First-principles data

Compound, Symmetry, System, Method, Result, expt.
LiCr₂O₄, C2/c, -, r2SCAN+U, maximum spin polarization of the current over all directions 0.0 %; maximum altermagnetic splitting ΔE_max 0.00 eV; average altermagnetic (AM) splitting of opposite-spin bands 0.000 eV; altermagnetic (AM) stabilisation energy ΔE = min(E_non-AM) − min(EAM) -0.3 meV per magnetic atom, -
NbPtIn, P-62m, -, r2SCAN, atomic volume 17.8 Å³ per atom, -
LiTlO₂, I4₁/amd, -, r2SCAN, E_f -1.24 eV atom⁻¹, -
BaZn₂S₃, Pmn2₁, -, r2SCAN, atomic volume 24.3 Å³ per atom, -
C15 CeNi₂, -, -, r2SCAN, D_calc 9.30 g cm⁻³; energy of cohesion 4.74 eV atom⁻¹, -
IrCu, P4/mmm, -, PBE, stiffness matrix element C13 196.3 GPa; stiffness matrix element C33 235.1 GPa; stiffness matrix element C44 99.24 GPa; Poisson's ratio (Voigt–Reuss–Hill average) 0.358; longitudinal wave velocity of the polycrystalline aggregate 4.522 km/s; shear sound speed (polycrystalline) 2.129 km/s, -
Cu3Au-type ScPt₃, -, -, LDA, atomic volume 15.1 Å³ per atom, volume 15.50 Å³/atom (diffraction)
CsCuZrS₃, Cmcm, -, r2SCAN, atomic volume 24.1 Å³ per atom, -
PbSiSe3, P21/c, -, a fit to the RPA's screening (on r2SCAN's bands), screening parameter 1.17 Å⁻¹, -
ilmenite-type manganese metagermanate, -, -, r2SCAN, D_calc 5.60 g cm⁻³; ΔE vs. competing phases -12 meV per atom; energy of cohesion 5.02 eV atom⁻¹, "MnGeO3 (orthopyroxene, Pbca): density 4.777 g/cm³ (calculated from lattice constants, X-ray diffraction)"
VZn₃, Pm3̄m, external pressure of 8 GPa, PET-OMAD-S (machine-learned potential), arithmetic mean of the Voigt and Reuss shear moduli 80.42 GPa; VRH Young's modulus 208.4 GPa; stiffness matrix element C11 243.3 GPa; stiffness matrix element C12 133.8 GPa; stiffness matrix element C44 104.1 GPa; Poisson's ratio (Voigt–Reuss–Hill average) 0.296, -
Sc5N4S, R-3m, -, r2SCAN, "electrical resistivity due to phonon scattering at 300 K in the direction of highest conductivity, calculated with r²SCAN 21.88 uOhm cm; maximum-to-minimum directional resistivity ratio from the r²SCAN functional 2.42; ρph(77 K) from Ziman's formula with r2SCAN 1.12 uOhm cm; temperature coefficient of the phonon-limited resistivity at 300 K in r2SCAN 0.486 % per K; Drude relaxation time at 300 K (r2SCAN) 15.1 fs; Drude plasma frequency calculated with r2SCAN 3.45 eV", -
CuMnO4, C2/c, -, r2SCAN, E_f -1.10 eV atom⁻¹, -
ZrTaB₂, P4/mmm, -, PW91, atomic volume 13.2 Å³ per atom, -
BiTaO₄ (bismuth tantalate), C2/c, -, r2SCAN with spin-orbit coupling, r2SCAN spin splitting at the valence band maximum 0.000 meV; r2SCAN Rashba coefficient αR at the valence band maximum 0.00 eV Å; conduction-band-edge spin splitting calculated with r²SCAN 0.000 meV; Rashba coupling strength αR at the bottom of the conduction band in r2SCAN 0.00 eV Å; valley splitting energy at the top of the valence band with the r2SCAN meta-GGA 0.000 meV, -
Rb₂PbZnBr₆, C2/m, -, r2SCAN+rVV10, D_calc 4.83 g cm⁻³; ΔE vs. competing phases 63 meV per atom; energy of cohesion 2.91 eV atom⁻¹, -
tetragonal LaBiOS₂, -, -, vdW-DF-cx, E_f -1.85 eV atom⁻¹, -
ReNCl2, Imm2, -, HSE06, calculated band gap Eg 2.00 eV, -
CaGaAlAs₂, R3m, -, r2SCAN+rVV10, atomic volume 22.8 Å³ per atom, -
wurtzite zinc oxide, P6₃mc, "+3.6% equibiaxial strain in (0001), other strain components zero", HSE06+D3(BJ), "calculated direct gap Eg,dir 2.385 eV", unstrained ZnO (P63mc): band gap 3.2 eV (300 K)
NiMnO₂, R3̄m, -, r2SCAN+rVV10, atomic volume 9.7 Å³ per atom, -
BaS3, P-421m, -, PBEsol, unit-cell edge length a 6.806 angstrom; c 4.109 angstrom; D_calc 4.074 g cm⁻³; average nearest-neighbor distance 2.358 angstrom; shortest Ba–X distance (X in the first shell) 3.188 angstrom; largest Ba–ligand distance in the first coordination shell 3.509 angstrom, "a = 6.871, c = 4.168 Å (single crystal, X-ray diffraction), density 3.94 g/cm³"
Ca₃In₂As₄, Pnnm, -, r2SCAN+rVV10, D_calc 4.70 g cm⁻³; ΔE vs. competing phases -16 meV per atom; energy of cohesion 3.73 eV atom⁻¹, Ca3In2As4 (orthorhombic): density 4.69 g/cm³ (calculated from X-ray cell)
NaSn₂Sb₂, R3̄m, -, linear response in PBEsol, λ 0.96, -
Cs₂MnPdF₆, Fm3̄m, -, r2SCAN, D_calc 5.52 g cm⁻³; ΔE vs. competing phases 140 meV per atom; energy of cohesion 3.98 eV atom⁻¹, -
hcp Sc, P63/mmc, -4.5% uniaxial strain along [0001], PBEsol, lowest q = 0 optical phonon frequency ν_opt (minus sign if imaginary) 149.7 cm^-1; basal-plane ρe-ph at 300 K 53.14 uOhm cm; e-ph resistivity at 300 K (I ∥ c) 19.34 uOhm cm; electron-phonon mass enhancement parameter λ 0.474; electron MFP at 300 K 2.708 nm, "unstrained Sc (α, P63/mmc): resistivity 26.9 μΩ cm (single crystal, along c, 298 K); unstrained Sc (α, hcp (A3), P63/mmc): resistivity 64.2 μΩ cm (in the basal plane, 298 K)"
rock-salt BaSe, Fm-3m, -0.5% uniaxial strain along [110], vdW-DF-C09, hole conductivity effective mass (directional harmonic mean) 0.446 m₀; strain energy 0.138 meV per atom; applied uniaxial stress (σ > 0 for tension) -0.247 GPa, -
BaPb₃, R3̄m, -, r2SCAN, D_calc 9.20 g cm⁻³; energy of cohesion 3.12 eV atom⁻¹; density of states at the Fermi energy 0.49 per eV per atom, "density 9.62 g/cm³ (Mg3In type, single crystal, X-ray density, single-crystal X-ray diffraction)"
ScGeSbO₆, P321, -, NEVPT2, Cr³⁺ ⁴T2 band energy 1.98 eV; Cr(III) ⁴T1(F) vertical excitation energy 2.98 eV, -
NiAs-type palladium monotelluride, -, -, PBEsol, stiffness matrix element C13 86.07 GPa; stiffness matrix element C33 174.1 GPa; stiffness matrix element C44 21.27 GPa; Poisson's ratio (Voigt–Reuss–Hill average) 0.405; longitudinal wave velocity of the polycrystalline aggregate 4.010 km/s; shear sound speed (polycrystalline) 1.603 km/s, -
CdAlSiAs3, C2221, -, r2SCAN+rVV10, static dielectric constant ε0 12.3, -
Y₂NiPt, Amm2, -, r2SCAN, calculated band gap Eg 0.00 eV, -